Computed values

| Crystal | Symmetry | Method | Incompressibility [GPa] | measured |
|---|---|---|---|---|
| KReO4 | I41/a | r²SCAN | 26 | bulk modulus 18 GPa |
| Ga3 Hf5 | No. 140 | GGA-PBEsol | 127 | - |
| La5 Nb2 O12 | No. 12 | MACE-MPA-0 (machine-learned potential) | 130 | - |
| Co1 Nb1 Ni1 Ru1 | No. 47 | r²SCAN | 226 | - |
| B6 Ta5 | No. 65 | r²SCAN | 306 | - |
| In1 Sn2 Te4 | No. 122 | r2SCAN+rVV10 | 29 | - |
| Ca1 La2 Ru1 | No. 123 | PET-OMat-S (machine-learned potential) | 32 | - |
| Ba1 Ni2 Si2 | No. 63 | r²SCAN | 70 | - |
| KMgCl3 | P4/mbm | r²SCAN | 36 | - |
| Sc3CrC4 | Immm | r²SCAN | 174 | - |
| As2 Ni2 Sr1 Zr1 | No. 164 | r2SCAN+rVV10 | 108 | - |
| rock-salt SrO | Fm-3m | AM05 | 90 | bulk modulus 87.3 GPa (298 K, adiabatic) |
| Mn11 O16 Zn1 | No. 21 | r2SCAN+U | 145 | - |
| Cs2 Pa1 Rb1 Se4 | No. 10 | r2SCAN+rVV10 | 26 | - |
| Ti2CH | No. 166 | r²SCAN | 171 | - |
| Rh2O3(II)-type Fe2O3 | - | r2SCAN+U | 215 | Fe2O3 (corundum type (alpha), R-3c): bulk modulus 207 GPa (single crystal, single-crystal XRD compression) |